Calculated properties

| Crystal | Symmetry | Theory | Remark | Result | lab value |
|---|---|---|---|---|---|
| Cs1 F4 Mn1 | P1 | r2SCAN+U | the magnetic order is undecided | largest atomic moment 3.26 μB; magnetisation 0.39 T; lead of parallel spins over the best other order 0.0 meV per magnetic atom | Cs1 F4 Mn1 (P4/n): ordered moment = 4 μB (for Mn, 2.2 K, neutron powder diffraction) |
| Cu2PdCl6 | P-31m | r2SCAN | - | largest atomic moment 0.40 μB; magnetisation 0.00 T; size of the spin polarisation at Fermi level 98 % | - |
| Ba1 O6 Ru2 | P63/mmc | r2SCAN | - | largest atomic moment 1.12 μB; magnetisation 0.00 T; lead of parallel spins over the best other order -186 meV per magnetic atom | - |
| Br6 Hg2 Mn1 | P-31m | r2SCAN+rVV10 | - | largest atomic moment 4.51 μB; magnetisation 0.00 T; lead of parallel spins over the best other order -2 meV per magnetic atom | - |
| Fe1 O3 V1 | Pnma | r2SCAN | - | largest atomic moment 3.51 μB; magnetisation 0.00 T; lead of parallel spins over the best other order -71 meV per magnetic atom | Fe1 O3 V1 (phase not stated): saturation moment per atom = 0.03 μB (4.2 K, at 11 kG, weak net moment, vibrating coil magnetometer) |
| Mn1 S5 Zn4 | P3m1 | r2SCAN | - | largest atomic moment 4.10 μB; magnetisation 0.00 T; lead of parallel spins over the best other order -137 meV per magnetic atom | - |
| Mn1 Pt1 Ti1 | P21/m | r2SCAN | - | largest atomic moment 3.96 μB; magnetisation 0.00 T; size of the spin polarisation at Fermi level 0.0 %; lead of parallel spins over the best other order -36 meV per magnetic atom | - |
| Cu4 Te2 Ti1 | R-3m | rev-vdW-DF2 | - | largest atomic moment 0.81 μB; magnetisation 0.09 T; size of the spin polarisation at Fermi level 38 %; lead of parallel spins over the best other order 8 meV per magnetic atom | - |
| Mn1 O2 Rb1 | P-4 | r2SCAN | - | largest atomic moment 3.27 μB; magnetisation 0.18 T; size of the spin polarisation at Fermi level 38 %; lead of parallel spins over the best other order -10 meV per magnetic atom | - |
| Al1 B2 Fe2 | P4/mbm | r2SCAN | - | largest atomic moment 1.56 μB; magnetisation 0.79 T; size of the spin polarisation at Fermi level 85 % | Al1 B2 Fe2 (orthorhombic Al1 B2 Fe2 type, Cmmm): ordered moment = 1.4 μB (for Fe, neutron powder diffraction), saturation moment per atom = 0.5 μB (powder, SQUID magnetometry) |
| Li4Mn2P3 | C222 | r2SCAN | - | largest atomic moment 3.77 μB; magnetisation 0.32 T; size of the spin polarisation at Fermi level 100 %; lead of parallel spins over the best other order -169 meV per magnetic atom | - |
| NiMn2TcO6 | P21/c | r2SCAN+U | - | largest atomic moment 3.98 μB; magnetisation 1.02 T; size of the spin polarisation at Fermi level 100 %; lead of parallel spins over the best other order -17 meV per magnetic atom | - |
| Li2 Mo1 Ni1 O4 | C2/c | r2SCAN+U | - | largest atomic moment 1.66 μB; magnetisation 0.00 T; lead of parallel spins over the best other order -53 meV per magnetic atom | - |
| Cr1 Ni1 O5 V1 | C2/c | r2SCAN+rVV10 | the magnetic order is undecided | largest atomic moment 2.31 μB; magnetisation 0.00 T; lead of parallel spins over the best other order -33 meV per magnetic atom | - |
| Al2 Tc1 | I4/mmm | r2SCAN | the magnetic order is undecided | largest atomic moment 0.52 μB; magnetisation 0.22 T; size of the spin polarisation at Fermi level 50 %; lead of parallel spins over the best other order 5 meV per magnetic atom | - |
| Cs4 Cu1 O4 | P-43m | r2SCAN | - | largest atomic moment 0.94 μB; magnetisation 0.00 T; lead of parallel spins over the best other order -3 meV per magnetic atom | - |
| Cl6 Re1 V1 | R3 | r2SCAN+rVV10 | - | largest atomic moment 2.23 μB; magnetisation 0.00 T; lead of parallel spins over the best other order -123.4 meV per magnetic atom | - |
| Cr2 Cs1 F5 | Cmmm | r2SCAN+U | - | largest atomic moment 3.06 μB; magnetisation 0.00 T; lead of parallel spins over the best other order -23.3 meV per magnetic atom | - |
| Co3 Fe1 P2 | Pmn21 | r2SCAN | - | largest atomic moment 2.30 μB; magnetisation 0.00 T; size of the spin polarisation at Fermi level 0.0 %; lead of parallel spins over the best other order -36 meV per magnetic atom | - |
| F1 O4 P1 V2 | I41/amd | r2SCAN | - | largest atomic moment 2.17 μB; magnetisation 0.00 T; lead of parallel spins over the best other order -245 meV per magnetic atom | - |
| LaMn2BiO | Cmcm | r2SCAN+rVV10 | - | largest atomic moment 3.95 μB; magnetisation 0.00 T; size of the spin polarisation at Fermi level 0.0 %; lead of parallel spins over the best other order -165 meV per magnetic atom | - |
| B2 Cr1 Fe1 O6 | R-3 | PBE | - | largest atomic moment 3.77 μB; magnetisation 0.26 T; lead of parallel spins over the best other order -278 meV per magnetic atom | - |
| Ac1 Bi2 Ni1 O9 Tc1 | P21 | r2SCAN+U | the magnetic order is undecided | largest atomic moment 1.64 μB; magnetisation 0.12 T; lead of parallel spins over the best other order 0.0 meV per magnetic atom | - |
| Na2 Ni1 O12 Ti5 | Pm | r2SCAN+rVV10 | - | largest atomic moment 1.57 μB; magnetisation 0.00 T; lead of parallel spins over the best other order -15 meV per magnetic atom | - |